Formula  Space group  Method  Result  experiment
triclinic Ca2MnSbO6  P-1, No. 2  r²SCAN+U  highest spin moment in any atom-centred sphere 3.35 μB  -
orthorhombic Y5Fe2In4  Pbam, No. 55  r²SCAN  highest spin moment in any atom-centred sphere 2.74 μB; energy by which the best altermagnetic configuration is favored over the best non-altermagnetic one -79 meV per magnetic atom  -
Sc4ZrAl  Cmmm  r²SCAN  highest spin moment in any atom-centred sphere 0.32 μB  -
FeP2O7  C2/m  r²SCAN+U  highest spin moment in any atom-centred sphere 3.99 μB  -
GdRe4Si2  Pnnm  r²SCAN  highest spin moment in any atom-centred sphere 7.05 μB; energy by which the best altermagnetic configuration is favored over the best non-altermagnetic one -1.0 meV per magnetic atom  -
monoclinic Ba3IrO6  C2/m, No. 12  r²SCAN  highest spin moment in any atom-centred sphere 1.19 μB  -
orthorhombic Ni2IrPd  Pmmm, No. 47  r²SCAN  highest spin moment in any atom-centred sphere 0.75 μB  -
MnRhZn2  Fm-3m  r²SCAN  highest spin moment in any atom-centred sphere 3.83 μB  -
monoclinic Mn4Nb2O9  Cc, No. 9  r²SCAN+U  highest spin moment in any atom-centred sphere 4.17 μB; mean spin-splitting energy over the uppermost 1 eV of the occupied bands 0.019 eV; mean spin splitting ⟨ΔE_s⟩ of the empty bands (lowest 1 eV) 0.021 eV; energy by which the best altermagnetic configuration is favored over the best non-altermagnetic one 1.3 meV per magnetic atom  Mn4Nb2O9 (trigonal, P-3c1): ordered moment = 5 μB (for Mn, 4.2 K)
cubic Zn3MnSe4  P-43m, No. 215  r²SCAN  highest spin moment in any atom-centred sphere 4.13 μB  -
tetragonal CuMg6ZnO8  P4/mmm, No. 123  r²SCAN+U  highest spin moment in any atom-centred sphere 0.63 μB  -
Y2CrFe  R3m  r²SCAN  highest spin moment in any atom-centred sphere 2.60 μB  -
tetragonal Ca4PuSe5  I4/mmm, No. 139  r²SCAN+rVV10  highest spin moment in any atom-centred sphere 5.23 μB  -
NaFe3(CO3)4  R32  r²SCAN+U  highest spin moment in any atom-centred sphere 3.69 μB  -
tetragonal Hf4CoSi  I422, No. 97  r²SCAN  highest spin moment in any atom-centred sphere 1.19 μB  -
orthorhombic LaCo2Ga3  Cmcm, No. 63  r²SCAN  highest spin moment in any atom-centred sphere 1.46 μB  -
maricite-type NaFePO4  -  r²SCAN+U  highest spin moment in any atom-centred sphere 3.41 μB; mean spin-splitting energy over the uppermost 1 eV of the occupied bands 0.001 eV; mean spin splitting ⟨ΔE_s⟩ of the empty bands (lowest 1 eV) 0.007 eV; energy by which the best altermagnetic configuration is favored over the best non-altermagnetic one -0.3 meV per magnetic atom  -
tetragonal FeRh5Cu2  I4/mmm, No. 139  r²SCAN  highest spin moment in any atom-centred sphere 3.30 μB  -
double perovskite La2CoPtO6  -  r²SCAN+U  highest spin moment in any atom-centred sphere 2.56 μB; energy by which the best altermagnetic configuration is favored over the best non-altermagnetic one -4.5 meV per magnetic atom  ordered moment = 2.8 μB (monoclinic double perovskite, for Co, 12 K, neutron powder diffraction)
cubic Mg6MnO8  Fm-3m, No. 225  r²SCAN+U  highest spin moment in any atom-centred sphere 2.64 μB  -
orthorhombic RbLiPu2Se4  Cmcm, No. 63  r²SCAN+rVV10  highest spin moment in any atom-centred sphere 4.81 μB  -
weberite-type Ag2MgFeF7  -  r²SCAN+U  highest spin moment in any atom-centred sphere 4.08 μB; mean spin-splitting energy over the uppermost 1 eV of the occupied bands 0.007 eV; mean spin splitting ⟨ΔE_s⟩ of the empty bands (lowest 1 eV) 0.007 eV; energy by which the best altermagnetic configuration is favored over the best non-altermagnetic one 0.4 meV per magnetic atom  -
Sr3CoTa2O9  P-3m1  r²SCAN+U  highest spin moment in any atom-centred sphere 2.62 μB  -